Simulation summary

## LiCoSe2 (R-3m)
PBEsol results
atomic volume: 16.4 Å³/atom

## Sr4Sb2O (I4mm)
r²SCAN results
atomic volume: 30.7 Å³/atom

## ZnHg2Se3 (P3m1)
SevenNet-0 (machine-learned potential) results
atomic volume: 28.3 Å³/atom

## InBN2 (P-4m2)
PET-OMAD-S (machine-learned potential) results
atomic volume: 9.9 Å³/atom

## chalcostibite copper antimony disulfide (Pnma)
PBE results
atomic volume: 21.3 Å³/atom
lab value: volume 20.70 Å³/atom (diffraction)

## Co2TeS (Pmmn)
r²SCAN+rVV10 results
atomic volume: 15.9 Å³/atom

## perovskite potassium zinc fluoride (Pm-3m)
PBEsol results
atomic volume: 13.4 Å³/atom
lab value: volume 13.29 Å³/atom (diffraction)

## Cu6TaNbS8 (P-42m)
PBEsol results
atomic volume: 20.1 Å³/atom

## indium phosphide, -1.5% (001) biaxial strain
PET-OMat-S+D3(BJ) (machine-learned potential) results
atomic volume: 25.2 Å³/atom
lab value: unstrained InP (F-43m): volume 25.41 Å³/atom (diffraction)

## GaZn2K3Sb3 (P31m)
r²SCAN+rVV10 results
atomic volume: 31.0 Å³/atom

## VAgF7 (Cccm)
r²SCAN+U results
atomic volume: 15.5 Å³/atom

## AlGa4P4As (Imm2), -1.6% (001) biaxial strain
PBEsol results
atomic volume: 20.3 Å³/atom

## Hf2GeSiO8 (I-4), +3% uniaxial strain along [100]
MACE-MPA-0 (machine-learned potential) results
atomic volume: 10.4 Å³/atom

## CaCl2 (Fm-3m)
PBEsol results
atomic volume: 24.3 Å³/atom
lab value: CaCl2 (Pnnm): volume 28.09 Å³/atom (diffraction)

## ZnKAs (P6_3/mmc)
LDA results
atomic volume: 24.4 Å³/atom
lab value: volume 26.43 Å³/atom (diffraction)

## SrPd2Zn2 (I4/mmm)
PBEsol results
atomic volume: 19.4 Å³/atom

## SnZrSe3 (R-3)
r²SCAN+rVV10 results
atomic volume: 27.4 Å³/atom

## KHoS2 (P63/mmc)
r²SCAN+rVV10 results
atomic volume: 25.1 Å³/atom
lab value: KHoS2 (R-3m): volume 25.39 Å³/atom (303 K, diffraction)

## Sn4V6Gd (R-3m)
r²SCAN results
atomic volume: 18.2 Å³/atom

## Tl3ReO2C4N4 (P-1)
r²SCAN results
atomic volume: 20.3 Å³/atom

## rutile SnO2 (P42/mnm), -1.6% biaxial strain in the (001) plane
r²SCAN results
atomic volume: 11.8 Å³/atom
lab value: unstrained SnO2 (P42/mnm): volume 11.91 Å³/atom (diffraction)

## PbHf3C3Sn (P3m1), at 6 GPa
PET-OMAD-S (machine-learned potential) results
atomic volume: 17.9 Å³/atom

## strontium subnitride (R-3m)
MACE-MPA-0 (machine-learned potential) results
atomic volume: 29.8 Å³/atom

## KYS2 (R-3m), -1.5% biaxial strain in the (0001) plane
PBEsol results
atomic volume: 24.5 Å³/atom
lab value: unstrained KYS2 (R-3m): volume 25.54 Å³/atom (293 K, diffraction)